{"formula": "monolayer WSi2N4 on As(0001)", "xc": "r2SCAN+rVV10", "unrelaxed work of separation [J/m²]": 0.263, "spacing [Å]": 3.428, "work function of the contact [eV]": 4.587, "change of vacuum level on adding the sheet [eV]": -0.222}
{"formula": "Nb2Mn2Fe2Si5", "sg": "Ibam", "xc": "r2SCAN", "bulk modulus [GPa]": 166}
{"formula": "As1 B1 Si2", "sg": "I-42d", "case": "+0.75% (001) biaxial strain", "xc": "PBEsol", "lowest optical phonon at the zone centre (negative if imaginary) [cm⁻¹]": 143.6}
{"formula": "monoclinic CaGe2O5", "case": "-2% uniaxial strain parallel to [010]", "xc": "rigid-ion Morse (force field)", "volume [Å³ per atom]": 11.8, "measured": "unstrained CaGe2O5 (P1): volume = 11.28 Å³/atom (diffraction)"}
{"formula": "Ti8PbGe3", "sg": "Imm2", "xc": "PET-MAD-S 1.6 (machine-learned potential)", "volume [Å³ per atom]": 16.6}
{"formula": "argyrodite (Ag8GeS6)", "xc": "RPBE", "remark": "it relaxed far from the starting structure", "lattice constant a [Å]": 15.526, "lattice constant b [Å]": 7.834, "lattice constant c [Å]": 11.022, "measured": "a = 15.149, b = 7.476, c = 10.589 Å (diffraction, on the paper's own axes)"}
{"formula": "Bi1 Cu1 O8 P2", "sg": "P2_1/m", "xc": "r2SCAN", "elastic constant (C11) [GPa]": 50.3, "elastic constant (C12) [GPa]": 30.0, "elastic constant (C13) [GPa]": -8.1, "elastic constant (C22) [GPa]": 145, "elastic constant (C23) [GPa]": 26.1, "elastic constant (C33) [GPa]": 53.5}
{"formula": "InTe2", "sg": "Cmce", "xc": "r2SCAN+rVV10", "formation energy [eV per atom]": -0.33}
{"formula": "Cl8 Li3 Mn1 Tl3", "sg": "R-3m", "xc": "r2SCAN+U+rVV10", "energy above hull [meV/atom]": 52, "density [g/cm³]": 4.49, "formation energy with spin-orbit coupling [eV/atom]": -1.544}
{"formula": "Ba1 P2 Rh2", "sg": "I4/mmm", "xc": "r2SCAN", "compliances at 0 K (S33) [1/TPa]": 10.8}
{"formula": "Ag1 Au3 Mg2", "sg": "C2/m", "xc": "r2SCAN", "volume [Å³ per atom]": 17.6}
{"formula": "Ag2 Sr1 Zn3", "sg": "P6/mmm", "case": "fixed SrAu3Ag2 cell", "xc": "MS2", "density of states within about 0.2 eV of the Fermi level [states/eV per atom]": 0.470}
{"formula": "chalcopyrite CuGaSe2", "sg": "I-42d", "xc": "TASK", "computed band gap [eV]": 1.01, "measured": "band gap = 1.63 eV (chalcopyrite, 298 K, one of two listed values)"}
{"formula": "Cs2 O6 Ru1 Sr1", "sg": "Fm-3m", "xc": "HSE06", "remark": "doubtful", "hole mass (harmonic mean over directions) [m_e]": 3.930}
{"formula": "SnO2", "sg": "Ibam", "xc": "rMS-RPBEl", "computed band gap [eV]": 1.59, "measured": "SnO2 (P42/mnm): band gap = 3.62 eV (300 K)"}
{"formula": "ordered Cd0.5Zn0.5Te0.25Se0.75", "sg": "C2", "xc": "derived from AMSET without the carriers' screening of phonons (r2SCAN's bands fitted to HSE06's, with spin-orbit coupling), and from the phonons' Boltzmann equation (r2SCAN+rVV10)", "peak figure of merit with holes at 600 K for the lattice scaled from 300 K": 0.234}
{"formula": "La3 S6 Sb1", "sg": "Cmc2_1", "case": "Sb-on-La antisite, 8b site (0.19, 0.4, 0.08), under growth conditions most favorable to the defect", "xc": "r2SCAN+rVV10 with HSE06 band edges", "remark": "further charges may be stable", "formation energy with Fermi level at valence band top (charge +1) [eV]": 0.13, "formation energy with Fermi level at valence band top (charge 0) [eV]": 0.42}
{"formula": "Ge1 Sr1", "sg": "P2_12_12_1", "case": "temperature: 300", "xc": "Boltzmann equation in r2SCAN", "mean lattice thermal conductivity at 300 K by the Boltzmann equation in r2SCAN [W/(m K)]": 1.63, "lattice thermal conductivity in its worst direction at 300 K by the Boltzmann equation in r2SCAN [W/(m K)]": 1.14, "ratio of the best direction's lattice thermal conductivity to the worst's at 300 K by the Boltzmann equation in r2SCAN": 1.76, "mean width of the phonons, as a share of their frequency, at 300 K by the Boltzmann equation in r2SCAN [%]": 1.63, "share of the lattice thermal conductivity that is tunnelling between modes at 300 K by the Boltzmann equation in r2SCAN [%]": 10.46}
{"formula": "non-crystalline Sn0.68In0.32O1.84", "xc": "r2SCAN+rVV10", "remark": "a learned potential made the glass", "density [g/cm³]": 6.711, "Young's modulus [GPa]": 117.612, "mean coordination of the cations": 5.854, "mean bond length [Å]": 2.100, "formation energy [eV/atom]": -1.764}
{"formula": "Ni4 P4 Sc3", "sg": "Immm", "xc": "r2SCAN", "computed band gap [eV]": 0.00}
{"formula": "Cu2 Ge1 S4 Sr1", "sg": "P3_221", "xc": "r2SCAN", "electron effective mass [electron masses]": 0.66}
{"formula": "C5 Ti2 V4", "sg": "C2/m", "case": "Cu in dilute solid solution", "xc": "r2SCAN", "heat of solution of Cu [eV]": 3.32, "heat of solution of Cu at saturation [eV]": 3.32, "change of volume by one atom of Cu [Å³]": 1.7, "excess of the heat at saturation over that from the element [eV]": 0.00}
{"formula": "A-site-ordered perovskite NaCu3V4O12", "xc": "r2SCAN", "field gradient's asymmetry (V)": 0.00, "quadrupole coupling size (V) [MHz]": 1.68, "highest NQR line (V) [MHz]": 0.359, "field gradient Vzz (O) [×10²¹ V/m²]": -3.57, "field gradient's asymmetry (O)": 0.28, "quadrupole coupling size (O) [MHz]": 2.21}
{"formula": "single-layer Bi2Te3/Mo(110) interface", "xc": "r2SCAN+rVV10", "remark": "the sheet didn't stay whole", "unrelaxed work of separation [J/m²]": 3.83, "spacing [Å]": 2.15, "work function of the contact [eV]": 4.69, "change of vacuum level on adding the sheet [eV]": -0.129}